| Compound | Space group | Case | Method | Calculated band gap [eV] | observed |
|---|---|---|---|---|---|
| MgZnO2 | P3m1 | +4.5% uniaxial strain along [0001] | PBEsol | 1.58 | Mg0.5Zn0.5O (alloy): band gap = 4.5 eV (film, metastable solid solution) |
| Na2Ag4S3 | C2/m, #12 | - | HSE06 | 0.64 | - |
| InSc3O6 | R3, #146 | (0001) in-plane biaxial strain of +2% | mBJ | 5.31 | - |
| VFe | P4mm, #99 | - | r2SCAN | 0.00 | - |
| CdSnO3 | Pnma | - | r2SCAN | 1.62 | band gap = 3.0 eV (powder) |
| LiBaSb | P-6m2, #187 | - | HSE06 | 1.29 | - |
| Rb2TeSe4 | Cmcm, #63 | - | r²SCAN+rVV10 | 0.94 | - |
| rhombohedral aluminum fluoride | - | (0001) in-plane biaxial strain of +1.5% | PBE0@PBE | 10.91 | unstrained AlF3 (R-3c): band gap = 11.0 eV (approximate value) |
| RbTaS3 | Cmc21, #36 | - | HSE06 | 0.90 | - |
| ZnO (zinc oxide) | F-43m, #216 | (111) in-plane biaxial strain of -2% | PBE | 0.71 | unstrained ZnO (zinc blende, F-43m): band gap = 3.27 eV |
| Ba2ThO4 | Pbam, #55 | - | r2SCAN | 3.58 | - |
| wurtzite AlN | P63mc | -3% uniaxial strain along [1-100] | HSE06@PBE | 5.71 | unstrained AlN (wurtzite, P63mc): band gap = 6.2 eV (300 K, direct) |